First-principles data

Crystal  Symmetry  System  Method  Remark  Result  measured
Cu₂NbV₃(PO₄)₆  P1  -  r2SCAN+U  -  convex hull distance ΔE_hull 23 meV per atom; D_calc 3.41 g/cm³  -
Gd/CdZnTe₂(001) Schottky contact  -  -  DFT (r2SCAN)  -  interfacial energy γ -2.04 J m-2  -
Ba₆P₂NF₃  C2/m  -  r2SCAN+rVV10 shifted to the HSE06 gap  -  computed absorption onset relative to the band gap 0.21 eV; photon energy hν at the 10 per micron onset of direct absorption 2.43 eV; direct contribution to the absorption coefficient at 589 nm 4.4 per μm; theoretical maximum power conversion efficiency of a 0.5 μm thick solar cell from direct absorption 21.4 %  -
Y₂Ni₄ZnGe₃  P4̄m2  -  DFT (r2SCAN)  -  worst-axis ρ0λ 21.8 ×10⁻¹⁶ Ω m²  -
Pt₂SeS  P4̄m2  at 600 K  DFT (r2SCAN)  -  lattice thermal conductivity along the a axis within a single 100 nm grain 11 W/(m·K); b-axis κph within one 100 nm crystallite 11 W/(m·K); lattice contribution to the thermal conductivity along c within one grain of size 100 nm 9.7 W/(m·K)  -
Ba₃MoO₆  C2/m  +6.75% shear strain between [100] and [010]  SCAN0  -  computed band-gap energy 4.42 eV  -
Ga₄GeSb₂Te  I4̄2m  -  G₀W₀@r2SCAN (with r2SCAN's spin-orbit coupling added)  -  minimum vertical band gap from one-shot GW with spin-orbit coupling 0.61 eV; computed Eg,dir − Eg (G0W0+SOC) 0.00 eV  -
Ca2ZnNSb  P21/m  -  SevenNet-0 (machine-learned potential)  -  bulk modulus K 43 GPa  -
ZrIn2  I41/amd  -  DFT (r2SCAN)  -  root-mean-square displacement of Zr along one axis at 0 K 0.038 Å; root-mean-square displacement of In along one axis at 0 K 0.038 Å  -
CaNi₄Ir  Cmmm  -  DFT (r2SCAN)  -  D(EF) with spin-orbit interaction 1.01 per eV per atom; cohesive energy with SOC 4.59 eV/atom  -
MoTe₂(0001) (P6₃/mmc) deposited on WS₂(0001) (P6₃/mmc)  -  -  r2SCAN+rVV10  -  ideal work of separation 0.303 J m-2; d_min (film–substrate) 3.67 Å; dipole-induced potential shift at the interface -0.0566 eV  -
chalcopyrite NaPN₂  -  -  hybrid DFT (HSE06)  -  computed band-gap energy 6.16 eV  -
LiO  P4₂/mnm  -  hybrid DFT (HSE06)  -  computed minimum direct band gap 5.906 eV; median photon energy of the optical transitions 11.80 eV  LiO (P63/mmc): optical gap = 3.0 eV (powder, 295 K, UV/Vis diffuse reflectance)
Cs₂CdBr₂F₂  I4/mmm  -  r2SCAN+rVV10 shifted to the HSE06 gap  -  no(589 nm) 1.71; refractive index nc at 589 nm 1.81  -
CsPa2S5  Immm  -  r2SCAN+rVV10  -  plasma frequency ωp 1.05 eV; Fermi-surface rms average of vF 2.03 ×10⁵ m/s; electrical resistivity times electron MFP 92.4 ×10⁻¹⁶ Ω m²; lowest Drude plasma frequency 0.17 eV; maximum plasma energy ħω_p 1.74 eV; ρλ product along the best axis 33.3 ×10⁻¹⁶ Ω m²  -
PbAlBrCl₄  C2/m  -  r2SCAN+rVV10  -  electron effective mass m* 0.77 m_e  -
Bi₂OS₂(001) (P4/nmm) deposited on BaSrTi₂O₆(110) (I4mm) [perovskite (100)]  -  -  r2SCAN+rVV10  -  ideal work of separation 1.23 J m-2; d_min (film–substrate) 2.60 Å; dipole-induced potential shift at the interface -0.0598 eV  -
Ca₂BiF  P2₁/c  point defect C_Bi, in the growth that favours it most  r2SCAN+rVV10 with HSE06 band edges  further charges may be stable  defect formation energy at mid-gap 3.06 eV  -
Zr₂Ga/GaN(0001̄) Schottky contact  -  -  DFT (r2SCAN)  -  interfacial energy γ -2.21 J m-2  -
Ca₃Ru₂O₇  Cmc2₁  -  PBEsol+DMFT at 600 K, paramagnetic  -  mass enhancement m*/m from DFT+DMFT 3.51; Sommerfeld parameter γ per f.u. in dynamical mean-field theory (DMFT) 116.2 mJ/(mol K²); instantaneous local moment (DFT+DMFT) 1.957 Bohr magnetons; long-lived local magnetic moment (DMFT) 1.46 Bohr magnetons; PM-state E_gap (DMFT) 0.0 eV  -
MgCd₂Te₃  Imm2  -  DFT (r2SCAN)  -  bulk modulus K 40 GPa  -
LaPtIn₃  I4mm  -1% biaxial strain in the (001) plane  hybrid DFT (HSE06)  -  lowest zone-centre optic mode frequency (negative when imaginary) 36.87 cm⁻¹  -
Ca₂AgAu₃Zn₄  P4̄m2  -  DFT (r2SCAN)  -  computed band-gap energy 0.00 eV  -
MgYAu₂Zn₂  P3̄m1  (112̄0) surface, 8.9 Å film  hybrid DFT (HSE06)  -  work function 4.14 eV  -